Calculated properties

Q: What does r²SCAN + spin-orbit coupling give for positive charge carriers (holes) in barium metavanadate in P-31m, no. 162?
A: The peak relaxation-time-normalized power factor at 300 K with S at least 100 μV K⁻¹ in absolute value is 4.4 ×10¹⁰ W/(m K² s).

Q: What does r²SCAN+U give for the (01-12) surface of Fe2(SO4)3 in R-3 (ending in half a plane of O over O, from the bulk band edges)?
A: The surface IP is 9.1 eV.

Task: estimate the DFT (r2SCAN) result for Y3CO2 in Immm, no. 71.
Answer: Y 4d contribution to N(EF) in states per eV per Y atom 0.34, C 2p contribution to N(EF) in states per eV per C atom 0.081 and O 2p contribution to N(EF) in states per eV per O atom 0.038

Q: What does r²SCAN+rVV10 give for La6CP2S3 in C2/m, no. 12?
A: The elastic stiffness constant C46 is -10.0 GPa.

Q: What does DFT (r2SCAN) give for Ca3UO6 in R-3?
A: The magnetic moment is 0.0 Bohr magnetons per atom.

Q: What does r²SCAN + spin-orbit coupling give for Al2(HPO3)3 in P63/m?
A: The VB spin splitting is 0.00 meV, the k-linear spin-splitting coefficient of the valence band is 0.00 eV Å, the conduction-band spin splitting is 0.00 meV and the conduction-band spin-splitting coefficient α is 0.00 eV Å.

Task: estimate the DD-RSH-CAM with spin-orbit coupling result for SrHf(BO3)2 in R-3, no. 148.
Answer: calculated DD-RSH-CAM Eg(min. direct) − Eg(fundamental) 0.08 eV

Task: estimate the PET-OMAD-S (machine-learned potential) result for Al2SbAs in P-6m2 (3 + 3 superlattice).
Answer: formation energy from the elements -0.1 eV per atom

Q: What does DFT (r2SCAN) give for Cr2S3 in P-31c?
A: The hole eff. mass (ab plane) is 1.9 m₀ and the hole mass parallel to the c-axis is 1.2 m₀.

Q: What does hybrid DFT (HSE06) give for In4Al3As4P3 in R3m, no. 160 (under an applied pressure of 6 GPa)?
A: The calculated VBM–CBM gap is 1.3 eV.

Q: What does DFT (r2SCAN) give for BaSrHfSnO6 in F-43m, no. 216?
A: The formation energy relative to the convex hull is 19 meV/atom, the crystal binding energy relative to isolated atoms is 6.11 eV per atom, the ρ is 7.33 g/cm^3 and the formation enthalpy with spin-orbit coupling is -3.056 eV per atom.

Q: What does r²SCAN+rVV10 give for non-crystalline Si-Ti-O (cation ratio Si:Ti = 92:8) (remark: a learned potential made the glass)?
A: The mass density is 2.27 g/cm^3.

Task: estimate the r²SCAN+rVV10 shifted to the HSE06 gap result for Rb3GaP2 in Ibam, no. 72.
Answer: n∞ 2.51, high-frequency dielectric constant ε∞ 6.32, optical constant n at 589 nm 2.95, long-wavelength birefringence 0.141, optical birefringence at 589 nm 0.170 and direct absorption edge (α = 1 μm⁻¹) 1.54 eV

Q: What does r²SCAN+rVV10 give for U2H2Br3Cl in P3m1?
A: The mean atomic volume is 23 Å³ per atom.

Task: estimate the DFT (r2SCAN) result for SrNi4As2 in R-3m, no. 166.
Answer: plasma energy ħω_p 3.79 eV, root-mean-square Fermi velocity 3.86 ×10⁵ m/s, ρλ 14.3 ×10⁻¹⁶ Ω m², ωp,min 1.13 eV, Drude plasma energy (maximum over directions) 4.58 eV and ρλ product along the best axis 10.1 ×10⁻¹⁶ Ω m²

Q: What does hybrid DFT (HSE06) give for horváthite-(Y) (NaY(CO3)F2)?
A: The calculated VBM–CBM gap is 7.3 eV.

Q: What does r²SCAN+U shifted to the HSE06 gap give for BiNiIrO6 in P42nm?
A: The n⊥c (λ = 589 nm) is 3.93 and the c-axis refractive index at 589 nm is 3.99.

Task: estimate the r²SCAN+rVV10 shifted to the HSE06 gap result for C2H7N4SBr in P-1, no. 2.
Answer: direct absorption edge (α = 1 μm⁻¹) 4.43 eV, calculated energy difference ΔE (absorption onset minus band gap) 0.20 eV, direct absorption edge (α = 10 μm⁻¹) 4.47 eV, coefficient of direct absorption for 589 nm light 0.00 per μm and ideal solar cell efficiency for a 0.5 μm thick absorber with direct absorption only 0.0 %

Task: estimate the vdW-DF2 result for NaClO3 in P213.
Answer: a 6.635 Å
As measured, it has a = 6.55 Å (NaClO3 type).

Task: estimate the DFT (PBEsol) result for Ba3PbZr2O9 in P-3m1, no. 164.
Answer: Voigt–Reuss–Hill shear modulus 84.23 GPa, E_Hill 212.6 GPa, elastic modulus C11 258.1 GPa, elastic modulus C12 90.55 GPa and elastic modulus C13 98.10 GPa

Q: What does HSE06 + spin-orbit coupling give for positive charge carriers (holes) in Zr2NiRuBi2 in I-42d, no. 122?
A: The peak relaxation-time-normalized power factor at 300 K with S at least 100 μV K⁻¹ in absolute value is 6.9 ×10¹⁰ W/(m K² s).

Task: estimate the DFT (r2SCAN) result for Ba2TiSiP4 in I-4, no. 82.
Answer: magnetic moment 0.0 Bohr magnetons per atom

Q: What does DFT (r2SCAN) give for Hf3RhIr2Al3 in P-62m, no. 189?
A: The unscreened Drude plasma frequency ħω_p is 3.60 eV, the lowest unscreened intraband plasma energy over electric-field directions is 2.47 eV, the ħω of the lowest plasmon is 18.23 eV, the solar absorptance of an opaque sample is 47 %, the VLT (10 nm film) is 21 % and the width of the energy range where the principal components of Re ε differ in sign is 0.00 eV.

Task: estimate the DFT (r2SCAN) result for Zr3AlO in Cmcm.
Answer: absorptive part ε2 of the interband dielectric function averaged from 800 to 2500 nm 29

Task: estimate the r²SCAN+U+rVV10 result for K2Mn3Cl8 in C2/m.
Answer: formation energy from the elements -1.8 eV per atom

Q: What does r²SCAN+rVV10 give for La6SiP2Se3 in C2/m, no. 12?
A: The average net Bader charge per La atom is 1.62 e, the average net Bader charge per Si atom is -1.88 e, the average net Bader charge per P atom is -1.82 e and the average net Bader charge per Se atom is -1.41 e.

Task: estimate the DFT (r2SCAN) result for ZrPd7 in I4/mmm, no. 139.
Answer: density of states at the Fermi level 0.70 per eV per atom

Q: What does DFT (r2SCAN) give for NaLiSn2Br6 in R3, no. 146?
A: The elastic modulus C13 is 5.31 GPa, the elastic modulus C33 is 13.04 GPa, the elastic modulus C44 is 4.87 GPa, the isotropic Poisson ratio (VRH) is 0.307, the polycrystalline P-wave velocity is 1.986 km/s and the transverse sound velocity vt of the polycrystalline aggregate is 1.047 km/s.

Q: What does r²SCAN with HSE06 band edges give for antisite Mg on the Ca sublattice (Mg_Ca) in Ca2MgO3 in P-3m1, no. 164 (growth conditions giving the lowest defect formation energy)?
A: The defect formation energy at the valence band maximum (q = 0) is 0.28 eV.

Task: estimate the r²SCAN+rVV10 result for ZrSnBr6 in C2/m, no. 12.
Answer: electron effective mass 1.40 m₀

Q: What does hybrid DFT (HSE06) give for non-crystalline As–Sb–Te–S (5 at.% As, 24 at.% Sb, 45.4 at.% Te and 25.6 at.% S) (remark: a learned potential made the glass)?
A: The calculated Eg (without band tails) is 1.418 eV.

Q: What does hybrid DFT (HSE06) give for MnCo3 in P63/mmc, no. 194?
A: The magnetic moment is 2.6 Bohr magnetons per atom.
Measurements on Co0.75Mn0.25 (alloy, Fm-3m) find a saturation moment per atom of 0.5 μB (magnetisation).